Calculated properties

ScZn2Ge2 (scandium zinc germanide) (Cmcm, No. 63) | r2SCAN | volume 16.5 Å³/atom
CaPb2PuO6 (calcium lead plutonium oxide) (P2_1/c, No. 14) | r2SCAN | volume 15.8 Å³/atom
Pb2MgSnS5 (Cmc21) | r²SCAN+rVV10 | volume 23.8 Å³/atom
Pd-Pt-Ga compound PdPtGa4 (P4/mmm, No. 123) | r2SCAN | volume 17.3 Å³/atom
Ti3CoPd2 (P4/mmm) | r2SCAN | volume 14.9 Å³/atom
YNi2CuGa4 (R-3m) | r²SCAN+rVV10 | volume 15.1 Å³/atom
LaRhZn (Pnma) | r2SCAN | volume 20.6 Å³/atom
TlGeSbSe3 (P2_1/m, No. 11) | r²SCAN+rVV10 | volume 27.4 Å³/atom
NaLiTlSb (F-43m) | r2SCAN | volume 24.4 Å³/atom
ZrSnS3Se (Pmn2_1, No. 31) | PET-OMat-S+D3(BJ) (machine-learned potential) | volume 23.2 Å³/atom
Al5(SH)S7 (P1, No. 1) | r2SCAN | volume 22.5 Å³/atom
Ni-Pd compound Ni3Pd13 (Amm2, No. 38) | r2SCAN | volume 14.3 Å³/atom
Cs2KMnF6 (Fm-3m) | LAK | volume 18.3 Å³/atom
NaPuF5 (P-1) | r2SCAN | volume 14.0 Å³/atom
Cu3VAsO8 (P-1, No. 2), random alloy | r2SCAN | volume 11.9 Å³/atom
DyAs (Fm-3m) | revTPSS | volume 23.9 Å³/atom; vs experiment: volume 24.14 Å³/atom (diffraction)
LaY2Zr6N9 (lanthanum yttrium zirconium nitride) (I4/mmm, No. 139) | r2SCAN | volume 13.3 Å³/atom
SmDyS2I2 (Pmm2, No. 25) | r²SCAN+rVV10 | volume 34.8 Å³/atom
AgZnAlO3 (P4/nmm) | r2SCAN | volume 11.6 Å³/atom
Ir2CoAl (P4/mmm) | r2SCAN | volume 13.2 Å³/atom
Ti-V-Fe-Co compound TiVFeCo (F-43m, No. 216), (001) plane strained biaxially by +1.6% | PBEsol | volume 12.3 Å³/atom
YPd9Bi2 (P4/mmm) | r2SCAN | volume 17.2 Å³/atom
Cd3HgSe2Te2 (Amm2) | r2SCAN | volume 32.1 Å³/atom
RbVN2 (rubidium vanadium nitride) (Fd-3m, No. 227) | r2SCAN | volume 17.5 Å³/atom
HgBeTe2 (mercury beryllium telluride) (P-4m2, No. 115) | r2SCAN | volume 28.5 Å³/atom
Ba-Sr-Au-Bi compound BaSrAuBi (F-43m, No. 216) | HSE06 | volume 34.3 Å³/atom
Hf-Ta-Fe compound Hf5TaFe6 (Cmmm, No. 65) | r2SCAN | volume 15.2 Å³/atom
ErCo2B2 (erbium cobalt boride) (I4/mmm, No. 139) | r2SCAN | volume 11.4 Å³/atom
Li-Y-Cu compound LiYCu4 (F-43m, No. 216) | MACE-MPA-0 (machine-learned potential) | volume 15.6 Å³/atom
ZrSi2-type hafnium digermanide, (001) plane strained biaxially by -1.5% | HSE06 | volume 17.5 Å³/atom; vs experiment: unstrained HfGe2 (Cmcm): volume 18.03 Å³/atom (diffraction)
Ti2CrAl5 (P4/mmm) | PBEsol | volume 14.7 Å³/atom
La2Pt3Sn5 (Cmc21) | r2SCAN | volume 23.1 Å³/atom